DFT results

| Crystal | Symmetry | System | Functional | Remark | Result | measured |
|---|---|---|---|---|---|---|
| Ba4AsI5 | C2/m | - | hybrid DFT (HSE06) | - | computed minimum direct band gap 2.28 eV; computed band gap in the presence of spin-orbit coupling 2.19 eV; computed SOC-corrected minimum direct gap 2.19 eV | - |
| MgO2F2 | C2/m | - | r2SCAN+rVV10 | - | per-atom electron population of the occupied O(2p) states 3.7; occupied O 2p band center relative to the valence band maximum -4.78 eV; per-atom electron population of the occupied F(2p) states 5.8; occupied F 2p band center relative to the valence band maximum -4.13 eV | - |
| N | P21 | - | r2SCAN+D3(BJ) | - | a-axis lattice constant 3.492 Å; cell length b 6.502 Å; unit cell dimension c 3.791 Å; crystal density 1.197 g/cm3; average distance from each atom to its closest neighbor 1.107 Å; cell angle beta (conventional cell) 115.5 degrees | N2 (face-centred cubic, Pa-3): density 1.026 g/cm³ (single crystal) |
| WScB4 | P6/mmm | - | DFT (r2SCAN) | - | NN B–B separation 1.77 Å; minimum W–B interatomic distance 2.41 Å; minimum Sc–B interatomic distance 2.49 Å | - |
| LaCrO3 | Pnma | - | r2SCAN with spin–orbit coupling | - | m_orb(Cr) for M ∥ b -0.023 Bohr magnetons | - |
| ordered Cs0.5K0.5CaSb | P4mm | - | r2SCAN+rVV10 | - | mean Cs on-site force constant 25 N/m; mean K on-site force constant 13 N/m; mean Ca on-site force constant 71 N/m; mean Sb on-site force constant 66 N/m | - |
| NiFe2Si | P4/mmm | - | DFT (r2SCAN) | - | cell volume per atom 11.2 A^3/atom | - |
| ZnRhSrGe2 | I-4m2 | - | DFT (r2SCAN) | - | unscreened Drude ħω_p 4.78 eV; lowest plasmon frequency 14.38 eV; opaque-surface solar absorptance α_sol 45 %; T_lum (film thickness 10 nm) 36 %; width of the hyperbolic region 0.00 eV; avg. Im ε_inter for λ from 800 to 2500 nm 22 | - |
| AlCuCl4 | P-42c | - | hybrid DFT (HSE06) | - | computed band-gap energy 4.41 eV | optical gap 4.3 eV (powder, diffuse reflectance edge) |
| RuAl(111)/SnS2(0001) | - | - | r2SCAN+rVV10 with HSE06 band edges | this method failed a lab check: a barrier's change between two metals on one substrate | electron injection barrier 0.14 eV; hole injection barrier 2.14 eV | - |
| GaLaGe | P3m1 | neutral vacant Ge site (VGe), calculated in a cell of 24 atoms | hybrid DFT (HSE06) | - | computed ε(lowest unoccupied) − ε(highest occupied) 0.000 eV | - |
| NiZr2Ge2 | C2/m | Pd at the Ni position (PdNi), 1/6 substitution | vdW-DF-C09 | doubtful: it includes the strain energy of another functional's geometry | substitutional energy 0.03 eV | - |
| CuNi2Mo | P4/mmm | - | PET-OMat-S (machine-learned potential) | - | lowest zone-center optical phonon frequency (negative if imaginary) 141.9 cm^-1 | - |
| Ni3Rb2S4 | Fmmm | absolute temperature 600 K | DFT (r2SCAN) | - | median speed of the phonons responsible for heat conduction along the easiest heat-flow direction 1.8 km s⁻¹; median lifetime of phonons carrying heat along the best-conducting direction 2.6 ps | - |
| (100)-oriented SiI2F2 surface | Fmm2 | - | DFT (r2SCAN) | - | VBM depth below vacuum 7.38 eV | - |
| ZrMo3O8 | P-3m1 | - | DFT (r2SCAN) | - | crystal density 6.07 g/cm3; formation energy ΔE_cp relative to the most competing phases 46 meV atom⁻¹; E_coh per atom 6.25 eV/atom | - |
| TcNaCsI6 | P312 | - | r2SCAN+rVV10 | - | electron band mass 6.50 m₀ | - |
| Ga3Y2Ge | Pmm2 | - | DFT (r2SCAN) | - | CIE L* 81; CIE a* -1; CIELAB b* 8; colour coordinate C* (CIELAB) 8 | - |
| RuFeY2O7 | Imma | - | r2SCAN+U | - | fractional change in magnetic moment per fractional change in volume 0.30; bulk modulus 190 GPa | - |
| RhAsSe | P213 | holes | r2SCAN with spin–orbit coupling | The undoped crystal's own electrons and holes change the coefficient by 10 μV/K or more up to 10¹⁸ per cm³ at 900 K, and the second set's often at heavier doping and lower temperature too. Those values hang on the gap, and on giving electrons and holes the same relaxation time. r2SCAN usually makes a gap too narrow. HSE06 gives these bands a gap of 1.47 eV | thermopower at 600 K for a doping level of 1e+18 cm⁻³ 682 uV/K; thermopower at 600 K for a doping level of 1e+19 cm⁻³ 484 uV/K; thermopower at 600 K for a doping level of 1e+20 cm⁻³ 289 uV/K; thermopower at 600 K for a doping level of 1e+21 cm⁻³ 117 uV/K | - |
| VTi2HfSe8 | - | P at the Se position (P(Se)) (next to 1 Hf and 2 Ti) in a sheet, 1/16 substitution | DFT (r2SCAN) | - | a-axis lattice constant 6.166 Å; cell length b 7.142 Å; thickness d from the bottommost to the topmost atom 3.128 Å; average distance from the impurity site to the 3 nearest atoms 2.450 Å; areal strain based on area per atom -0.792 % | - |
| MgBaSeS | Pmm2 | - | hybrid DFT (HSE06) | - | maximum zone-centre vibrational frequency of the computational cell 321.8 cm^-1; mixing enthalpy with respect to Pmmn BaMgS2 and Pmmn BaMgSe2 16.07 meV atom⁻¹ | - |
| ordered Cs2PbCl2I0.5Br1.5 | Amm2 | - | LAK | - | computed band-gap energy 3.22 eV | - |
| Mo | - | - | vdW-DF2 | - | G (polycrystalline average) 104 GPa; polycrystalline Young's modulus E 269 GPa; effective isotropic Poisson ratio 0.301; elastic stiffness coefficient c11 400 GPa; elastic stiffness coefficient c12 139 GPa; elastic stiffness coefficient c13 139 GPa | shear modulus 123 GPa (treated as isotropic solid), Young's modulus 324 GPa (bcc), Poisson's ratio 0.31 (bcc, 298 K), C11 440.8 GPa (single crystal, 298 K, adiabatic), C12 176 GPa (bcc, single crystal, 298 K) |
| bilayer with InSe on top of GaSe | - | - | r2SCAN+rVV10 with HSE06 band edges | this method failed a lab check: barrier for holes | VBM of GaSe relative to InSe 0.106 eV | - |
| AlYGeO5 | Pbam | Si at the Al position (SiAl), 1/4 substitution | r2SCAN+D3(BJ) | - | total spin moment m_s of the cell 0.944 Bohr magnetons; maximum local spin moment 0.077 Bohr magnetons | - |
| ordered RbI0.5Br0.25Cl0.25 | P2/m | - | r2SCAN+rVV10 | - | hole effective mass along b 1.9 m₀; m_h* (∥ a) 4.1 m₀; m_h* (⊥ ab plane) 42 m₀ | - |
| 4H-SiC(0001) with a Zr5Si3 overlayer | - | - | DFT (r2SCAN) | - | specific interface energy γ_i 1.73 J/m² | - |
| Ga4Al3P3As4 | Cm | neutral H interstitial, 28-atom cell | DFT (r2SCAN) | - | total spin moment m_s of the cell 1 Bohr magnetons; maximum local spin moment 0.082 Bohr magnetons | - |
| SnGe6C | P3m1 | uniaxial strain ∥ [0001]: +2.25% | DFT (r2SCAN) | - | electronic DOS in a window of about ±0.2 eV centered on the Fermi energy 0.170 states/eV per atom; energy relative to the unstrained structure 5.832 meV atom⁻¹; σ (uniaxial, tension positive) 3.739 GPa | - |
| Ti3InN(110) on top of hexagonal MoS2(0001) | - | - | r2SCAN+rVV10 | this method failed a lab check: work of separation | ideal work of separation (W_sep) 2.20 J/m² | - |
| In3YLa2Se6 | C2/m | - | DFT (r2SCAN) | - | electron band mass 0.74 m₀ | - |